formula & space group & case & method & remark & calculated bandgap energy [eV] & measured \\
\hline
Nd2CdGe2 & P4/mbm & - & HSE06 & 4f levels left out & 0.00 & - \\
Cu3SbSe3 & Pnma & on the r2SCAN structure & r2SCANh & - & 1.26 & band gap = 0.95 eV (powder, 295 K, optical absorption edge) \\
Pb2NbSnO6 & P4/mmm & - & HSE06 & - & 0.00 & - \\
ordered CdSe$_{0.2}$S$_{0.8}$ & I$\bar{4}$, no. 82 & - & HSE06 & - & 2.00 & - \\
Si$_7$C & Pmm2, no. 25 & uniaxially strained by +2.4% along [010] & LDA & - & 0.00 & - \\
ZnWO4 & P2/c & on the r2SCAN structure & G0W0@PBE & - & 4.40 & - \\
TlKTe$_2$ & I4/mcm, no. 140 & - & vdW-DF-cx & - & 0.00 & - \\
ordered In$_{0.375}$Ga$_{0.625}$Se$_{0.625}$S$_{0.375}$ & P3m1, no. 156 & (0001) in-plane biaxial strain of -0.75% & r2SCAN+rVV10 & - & 1.39 & - \\
InCuY$_2$ & Fm$\bar{3}$m, no. 225 & - & HSE06 & - & 0.00 & - \\
Ta$_4$CaO$_{11}$ & P6$_3$22, no. 182 & structure relaxed at the r²SCAN level & QSGW with the vertex & - & 6.42 & band gap = 4.5 eV (optical transmission) \\
C$_{15}$H$_{24}$N$_2$O$_4$ & P1, no. 1 & - & HSE06 & - & 5.13 & - \\
Ir$_2$RuNi & Pmmm, no. 47 & - & HSE06 & - & 0.00 & - \\
4H-zinc monosulfide & - & at 7.5 GPa & GW (G0W0@HSE06) & - & 4.28 & ZnS (4H, P63mc) at ambient pressure: band gap = 3.85 eV \\
ordered Sc$_{0.25}$In$_{0.25}$Ga$_{0.5}$N & P3m1, no. 156 & at 1.5 GPa & CAM-B3LYP & - & 5.23 & - \\
GaIr$_2$Sc & P4/mmm, no. 123 & - & r²SCAN & - & 0.00 & - \\
Pb4CdS5 & Immm & (001) surface, 10.3 Å film & HSE06 & - & 0.40 & - \\